Simulation summary

With PBEsol, we obtain for BSb (boron antimonide) [F-43m] a mean linear thermal expansion coefficient at 300 K of 4.533 10⁻⁶/K, a mean Grüneisen parameter at 300 K of 0.839, a heat capacity at constant pressure at 300 K of 37.36 J/(mol K) and an entropy at 298.15 K of 41.72 J/(mol K).
Calculations on ordered Zn0.75Cd0.25Te [P-43m] with PET-OMAD-S (machine-learned potential) yield a mean linear thermal expansion coefficient at 300 K of 8.203 10⁻⁶/K, a mean Grüneisen parameter at 300 K of 0.852, a heat capacity at constant pressure at 300 K of 48.54 J/(mol K) and an entropy at 298.15 K of 84.68 J/(mol K).
With PET-OMAD-S (machine-learned potential), we obtain for bcc molybdenum (Mo) a mean linear thermal expansion coefficient at 300 K of 5.478 10⁻⁶/K, a mean Grüneisen parameter at 300 K of 1.687, a heat capacity at constant pressure at 300 K of 23.44 J/(mol K) and an entropy at 298.15 K of 29.01 J/(mol K). Measurements on Mo (Im-3m) find a linear thermal expansion coefficient of 5 10⁻⁶/K (bcc, 273 to 373 K), a Grüneisen parameter of 1.45 (295 K, from tabulated expansion), a heat capacity of 23.7 J/(mol K) (298 K) and a standard entropy of 6.83 cal/(mol K) (298 K, low-temperature calorimetry).
With PBE, we obtain for Pb [Fm-3m] a mean linear thermal expansion coefficient at 300 K of 27.18 10⁻⁶/K, a mean Grüneisen parameter at 300 K of 2.458, a heat capacity at constant pressure at 300 K of 26.74 J/(mol K) and an entropy at 298.15 K of 64.15 J/(mol K). When it is measured, the linear thermal expansion coefficient is 29.4 10⁻⁶/K (fcc, room temperature or 0-100 C mean), the Grüneisen parameter is 2.65 (fcc, from thermal expansion, bulk modulus and heat capacity), the heat capacity is 26.9 J/(mol K) (face-centered cubic) and the standard entropy is 15.51 cal/(mol K) (fcc, 298 K).
With PBEsol, we obtain for NaCl-type sodium iodide (NaI) a mean linear thermal expansion coefficient at 300 K of 41.60 10⁻⁶/K, a mean Grüneisen parameter at 300 K of 1.748, a heat capacity at constant pressure at 300 K of 52.14 J/(mol K) and an entropy at 298.15 K of 97.50 J/(mol K). In the lab, NaI (Fm-3m) shows a linear thermal expansion coefficient of 48 10⁻⁶/K (NaCl type), a Grüneisen parameter of 1.71 (283 K), a heat capacity of 52.09 J/(mol K) (298 K) and a standard entropy of 98.5 J/(mol K) (298 K).
With PBEsol, we obtain for antifluorite lithium sulfide (Li2S) [Fm-3m] a mean linear thermal expansion coefficient at 300 K of 21.73 10⁻⁶/K, a mean Grüneisen parameter at 300 K of 1.213, a heat capacity at constant pressure at 300 K of 63.78 J/(mol K) and an entropy at 298.15 K of 58.86 J/(mol K). As measured, it has a standard entropy of 63 J/(mol K) (cubic).
With PBEsol, we obtain for magnesium lead germanide (Mg4PbGe) [P4/mmm] a mean linear thermal expansion coefficient at 300 K of 17.41 10⁻⁶/K, a mean Grüneisen parameter at 300 K of 1.465, a heat capacity at constant pressure at 300 K of 144.12 J/(mol K) and an entropy at 298.15 K of 205.14 J/(mol K).
Calculations on antifluorite sodium selenide (Na2Se) with PBEsol yield a mean linear thermal expansion coefficient at 300 K of 26.68 10⁻⁶/K, a mean Grüneisen parameter at 300 K of 1.321, a heat capacity at constant pressure at 300 K of 74.16 J/(mol K) and an entropy at 298.15 K of 111.42 J/(mol K).